Computed values

[DFT-r2SCAN] Rh₄MnCa₂P₃ (P4̄m2): Fermi-level DOS projected onto Ca 3d orbitals (per eV per Ca atom) = 0.24, Fermi-level DOS projected onto Mn 3d orbitals (per eV per Mn atom) = 0.23, Fermi-level DOS projected onto Rh 4d orbitals (per eV per Rh atom) = 0.35, Fermi-level DOS projected onto P 3p orbitals (per eV per P atom) = 0.34
[DFT-PBEsol] NbTeSe (Imm2): net magnetic moment μ = 0.00 μB per atom
[r2SCAN+rVV10] YAgCuTe3 (P21/m): computed band-gap energy (incl. SOC) = 0.00 eV
[DFT-r2SCAN] CaSrAs₂O₇ (P1̄): maximum polar-mode LO frequency ωLO = 954 cm⁻¹
[DFT-r2SCAN] Hf0.95Ti0.05O2 (P21/c), random alloy: average Hf–O nearest-neighbor distance = 2.14 Å, average Ti–O nearest-neighbor distance = 2.09 Å
[r2SCAN+rVV10] Ga₂Te₅ (I4/m): shear modulus μ = 20.8 GPa, modulus of elasticity in tension = 48.3 GPa, ν = 0.16, theoretical density = 5.86 g/cc, bulk modulus of elasticity = 22.9 GPa, universal anisotropic index = 0.39; vs experimental value: density = 5.85 g/cm³ (tetragonal)
[r2SCAN+rVV10] barium fluoride (111)/lead selenide (111): work of interfacial separation = 0.318 J/m², shortest interatomic distance across the interface = 3.09 Å, dipole-induced potential shift at the interface = -0.238 eV
[r2SCANh] MoW₁₂Sc₁₁O₄₈ (P2/m): heat of formation = -2.81 eV atom⁻¹
[r2SCAN + SOC] InAlP2 (I-42d), holes: max. power factor/τ (T = 300 K) = 17 ×10¹⁰ W/(m K² s), max. power factor/τ (T = 600 K) = 50 ×10¹⁰ W/(m K² s), max. power factor/τ (T = 900 K) = 87 ×10¹⁰ W/(m K² s)
[DFT-r2SCAN] CuIrY (Imma): stiffness matrix element C11 = 225 GPa, stiffness matrix element C12 = 107 GPa, stiffness matrix element C13 = 138 GPa, stiffness matrix element C22 = 258 GPa, stiffness matrix element C23 = 102 GPa, stiffness matrix element C33 = 206 GPa
[DFT-HSE06] zinc blende InP, Cd-for-In substitution paired with a missing In atom (CdIn–VIn) (remark: Cd_In–v_In(0) can rearrange into a lower defect; the host may rearrange around Cd_In–v_In(0); Cd_In–v_In can rearrange into a lower defect; v_In(0) can rearrange into a lower defect; the host may rearrange around v_In(0); v_In can rearrange into a lower defect): complex binding energy (> 0 is attractive) for Cd_In⁻ + v_In⁰ + h⁺ → (Cd_In–v_In)⁰ = 2.06 eV
[MACE-MPA-0 (machine-learned potential)] CaSbAsO₆ (P312): heat of formation = -2.00 eV atom⁻¹
[DFT-r2SCAN] Nb₃Si₂ (P4/mbm): SC gap = 0.78 meV, relative spread of the superconducting gap = 39 %, London penetration depth λL = 62 nm, coherence length = 63 nm, Sommerfeld constant γ including the electron-phonon factor (1 + λ) = 13 mJ/(K² mol of formula units), density of states at the Fermi level for both spins = 0.66 per eV per atom
[DFT-r2SCAN] Ga₉Fe₂ (P2₁/c): average net Bader charge per Fe atom = -0.32 e, average net Bader charge per Ga atom = 0.07 e
[r2SCAN with HSE06 band edges] Sc₂SrF₈ (C2/m), F interstitial (Fᵢ), at the chemical potential limit most favorable to the defect: defect formation energy at the valence band maximum (q = +1) = 1.51 eV, defect formation energy at the valence band maximum (q = 0) = 2.70 eV, defect formation energy at the valence band maximum (q = -1) = 4.87 eV
[DFT-r2SCAN] Ta₂P₃ (P6̄m2): theoretical density = 8.927 g/cc, avg. NN distance rNN = 2.367 Å, unit cell dimension a = 3.396 Å, unit-cell parameter c = 8.473 Å, mean bond length between the Ta site and its 6 nearest neighbours = 2.517 Å
[DFT-HSE06] trigonal YOF, Ta interstitial defect (Taᵢ) (remark: further charges may be stable): full width at half maximum of the emission band at 300 K for hole capture at charge +2 = 0.57 eV
[DFT-HSE06] GaScCu₂O₄ (P3̄m1), missing Sc atom (VSc): (2-/3-) thermodynamic transition level above the valence band edge = 0.99 eV, (2-/3-) thermodynamic transition level below the conduction band edge = 1.53 eV
[HSE06 + SOC] In0.8125Ga0.1875As/In0.375Al0.625As0.875Sb0.125 on InAs(001): Ec(In₀.₃₇₅Al₀.₆₂₅As₀.₈₇₅Sb₀.₁₂₅) - Ec(In₀.₈₁₂₅Ga₀.₁₈₇₅As) = 0.726 eV, Ev(In₀.₈₁₂₅Ga₀.₁₈₇₅As) - Ev(In₀.₃₇₅Al₀.₆₂₅As₀.₈₇₅Sb₀.₁₂₅) = 0.0448 eV, computed bandgap of In₀.₈₁₂₅Ga₀.₁₈₇₅As = 0.262 eV, computed bandgap of In₀.₃₇₅Al₀.₆₂₅As₀.₈₇₅Sb₀.₁₂₅ = 1.03 eV
[DFT-r2SCAN] CuPd₂Ba₃ (Pnma): V/N = 31.4 A^3/atom
[r2SCAN+U shifted to the HSE06 gap] K3Cr3TiO8 (R-3m): refractive index at 589 nm (E ⊥ c) = 2.06, refractive index nc at 589 nm = 1.87
[DFT-r2SCAN] Np₃Si₂ (P4/mbm): electric field gradient Vzz at Si = 2.54 ×10²¹ V/m², ηQ(Si) = 0.19
[DFT-r2SCAN] ScTa2Pt9 (P4/mmm): ρλ figure of merit along the worst transport axis = 51.2 ×10⁻¹⁶ Ω m²
[r2SCAN+U] CrSc₂MnO₆ (P2₁/c): rms displacement of Mn along the a axis at 298 K = 0.062 Å, r.m.s. amplitude of vibration of manganese parallel to the b axis at 298 K = 0.052 Å, root mean square atomic displacement (Mn, ∥ c, 298 K) = 0.080 Å, rms displacement of Sc along the a axis at 298 K = 0.064 Å, r.m.s. amplitude of vibration of scandium parallel to the b axis at 298 K = 0.059 Å, root mean square atomic displacement (Sc, ∥ c, 298 K) = 0.070 Å
[r2SCAN+rVV10] HfSe₃ (P2₁/m): unit cell dimension a = 5.404 Å, unit-cell parameter b = 3.726 Å, unit-cell parameter c = 9.463 Å, ∠(a, c) of the conventional cell = 97.62 °; vs experimental value: a = 5.379 Å (295 K, powder X-ray diffraction, on the paper's own axes)
[r2SCAN+rVV10] AlIn₂YS₆ (C2/c): computed Eg (direct) = 2.34 eV
[HSE06 + SOC] Ga0.6875In0.3125As/Al0.125In0.875P (substrate: Ga0.6875In0.3125As(001)): Ec(In₀.₈₇₅Al₀.₁₂₅P) - Ec(In₀.₃₁₂₅Ga₀.₆₈₇₅As) = 0.392 eV, Ev(In₀.₃₁₂₅Ga₀.₆₈₇₅As) - Ev(In₀.₈₇₅Al₀.₁₂₅P) = 0.496 eV, computed bandgap of Ga0.6875In0.3125As = 0.793 eV, computed bandgap of Al0.125In0.875P = 1.681 eV
[r2SCAN+U shifted to the HSE06 gap] MnBaF₄ (Cmc2₁): n(0) = 1.52, high-frequency dielectric constant = 2.32, refractive index n (λ = 589 nm) = 1.53, optical birefringence (λ → ∞) = 0.019, birefringence at 589 nm = 0.020, Abbe number = 76; vs experimental value: refractive index = 1.505 (at 589 nm, greatest principal value)
[r2SCAN+U] W₃Si₂O₁₃ (P1̄): V/N = 14.4 A^3/atom
[r2SCAN+U] Ti2O3F (Pnnm): a-axis electron effective mass = 1.2 m₀, electron effective mass along the b axis = 1.5 m₀, effective electron mass in the c direction = 1.7 m₀
[DFT-r2SCAN] CuCoAgIr (P3m1): theoretical density = 12.77 g/cc, avg. NN distance rNN = 2.614 Å, unit cell dimension a = 2.698 Å, unit-cell parameter c = 8.716 Å, mean bond length between the Ag site and its 12 nearest neighbours = 2.726 Å
[r2SCAN+rVV10] a-Si₂₂.₅Li₁₁.₆Y₆O₅₉.₈ (remark: a learned potential made the glass; this method failed its lab check; its conductivities tend to be low): thermal conductivity (Allen-Feldman, 600 K) = 1.04 W/(m K)